Computed values

* C$_{5}$HfNb$_{2}$Ta$_{2}$ in R-3m, #166, W-on-Ta substitution (W$_{Ta}$), 1 in 8: HSE06 substitution energy 1.97 eV
* CFNSSn(011) in Pnma, #62, S termination above C: r2SCAN+rVV10 outer atoms move out from slab middle (S) 0.00 Å
* V(110)–WSSe monolayer (S side down) interface: r2SCAN+rVV10 unrelaxed work of separation 1.930 J/m², spacing 2.076 Å, work function of the contact 4.969 eV, change of vacuum level on adding the sheet -0.979 eV
* Br$_{2}$PuS$_{2}$ in C2/m, #12: r2SCAN+rVV10 field gradient Vzz (Br) -9.30 ×10²¹ V/m², field gradient's asymmetry (Br) 0.85, quadrupole coupling size (Br) 69.4 MHz, highest NQR line (Br) 38.6 MHz
* gamma-O$_{2}$Se: r2SCAN+rVV10 computed least direct gap 4.24 eV
* NbTi$_{3}$Zn in C2/m, #12: r2SCAN quadrupole coupling size (Zn) 5.45 MHz, highest NQR line (Zn) 1.46 MHz
* As$_{2}$O$_{7}$V in P2$_{1}$, #4: r2SCAN+U and HSE06 largest shear thickness coupling k2 3.6 %, largest clamped film e31f 0.36 C/m², largest harvesting figure 1.2 GPa
* BaMgS$_{3}$Zn in Cmcm, #63: r2SCAN rms displacement at 298 K (Ba, a) 0.090 Å, rms displacement at 298 K (Ba, b) 0.099 Å, rms displacement at 298 K (Ba, c) 0.146 Å, rms displacement at 298 K (Mg, a) 0.108 Å, rms displacement at 298 K (Mg, b) 0.124 Å, rms displacement at 298 K (Mg, c) 0.097 Å
* BiCoO$_{5}$Zn in P2$_{1}$/c, #14: r2SCAN+U largest spin moment within a sphere 2.87 μB, best other order less best altermagnet -2.5 meV per magnetic atom
* Mn$_{6}$PrSn$_{6}$ in Immm, #71: r2SCAN net moment without 4f moments 2.27 μB per formula unit, magnetisation without 4f moments 0.10 T, spin polarisation at Fermi level percent without 4f moments -5
* Al$_{2}$BiSb in I-42d, #122, electrons in the conduction band: HSE06 with spin–orbit coupling Seebeck coefficient at 300 K (doping 1e+18 per cm³) -174 μV/K, Seebeck coefficient at 300 K (doping 1e+19 per cm³) -146 μV/K, Seebeck coefficient at 300 K (doping 1e+20 per cm³) -100 μV/K, Seebeck coefficient at 300 K (doping 1e+21 per cm³) -41 μV/K
* CsTe$_{3}$Th$_{2}$ in P6$_{3}$/mmc, #194: r2SCAN energy of formation -1.31 eV/atom
* BaGeTeO6 in P312, Ba vacancy: HSE06 transition level above valence band (+4/+3) 0.70 eV, transition level below conduction band (+4/+3) 4.32 eV
* Al$_{4}$O$_{7}$Sr in C2/c, #15, Li-on-Sr substitution (Li$_{Sr}$): r2SCAN with HSE06 band edges (remark: further charges may be stable) emission width at 300 K (electron capture at charge 0) 0.81 eV
* Ca$_{3}$Pd in Pnma, #62: r2SCAN interband ε2 (3 eV) 3.2, interband ε2 (5 eV) 2.6
* AgFePdPt in P4mm, #99: r2SCAN states at Fermi level with spin-orbit coupling 0.47 per eV per atom
* CoRuSi$_{2}$Zr$_{2}$ in C2/m, #12: r2SCAN bulk modulus 190 GPa
* Fr2Ti2O5 in C2/m: r2SCAN+U mean Bader basin volume (Fr) 35.9 Å³, mean Bader basin volume (Ti) 7.8 Å³, mean Bader basin volume (O) 16.2 Å³
* Ba$_{2}$LaMoO$_{6}$ in C2/m, #12: r2SCAN+U largest spin moment within a sphere 0.52 μB
* Cl$_{4}$GeKLi in P2$_{1}$/m, #11: r2SCAN+rVV10 distance to the next valence band 0.26 eV
* Ba$_{3}$MoO$_{9}$Sc$_{2}$ in P-3m1, #164: r2SCAN rms displacement along one axis at 298 K (Ba) 0.079 Å, rms displacement along one axis at 298 K (Sc) 0.062 Å, rms displacement along one axis at 298 K (Mo) 0.054 Å, rms displacement along one axis at 298 K (O) 0.089 Å
* Cd3Hg3Se2Te4 in Cm: PBEsol lowest optical phonon at the zone centre (negative if imaginary) 19.68 cm⁻¹
* CuAu-ordered GaAlN2 in P-4m2, at 600 K: r2SCAN lattice thermal conductivity 57 W/(m K), isotopically pure lattice thermal conductivity 58 W/(m K), lattice thermal conductivity in 100 nm grains 29 W/(m K), lattice thermal diffusivity 17 mm²/s, isochoric heat capacity 3.36 MJ/(m³ K), heat capacity weighted anharmonic linewidth percent of frequency 0.81
* Ni$_{7}$P$_{5}$Si$_{2}$ in Pbcn, #60: r2SCAN volume 12.2 Å³/atom
* GaPSe$_{3}$Te in P1, #1: r2SCAN+rVV10 and r2SCAN largest longitudinal e 0.28 C/m², largest longitudinal d 9.4 pC/N, largest shear d 20.5 pC/N, size of hydrostatic d 6.5 pC/N, largest longitudinal g 97.2 mV m/N, largest thickness coupling k2 1.7 %
* Al$_{5}$Nb in P-62c, #190, spin-orbit: if heavy: r2SCAN with the coupling to phonons Sommerfeld coefficient γ in r2SCAN, with any correction for spin-orbit coupling 23.26 mJ/(mol K²)
* CsYbCoO3 in Cmcm: HSE06 sizes of the largest moments within atomic spheres (Co) 2.42 μB, sizes of the largest moments within atomic spheres (Yb) 0.97 μB
* RaNi2(AsO4)2 in R-3: r2SCAN+U energy above hull 0.0 meV/atom, density 5.92 g/cm³, formation energy with spin-orbit coupling -1.834 eV/atom
* MgNi$_{2}$Pd$_{9}$Te$_{2}$ in C2/m, #12: r2SCAN energy of formation -0.26 eV/atom
* Mn3Si in Pmm2: r2SCAN volume 13.0 Å³/atom; vs experiment: Mn3Si (Fm-3m): volume 11.71 Å³/atom (diffraction)
* Ag$_{5}$As in Amm2, #38: r2SCAN shear modulus 19.5 GPa, Young's modulus 54.7 GPa, Poisson ratio 0.41, density 9.62 g/cm³, hydrostatic bulk modulus 97.5 GPa, universal anisotropy index 0.46
* AsIn$_{3}$S$_{6}$ in C2/c, #15: r2SCAN+rVV10 volume 23.7 Å³/atom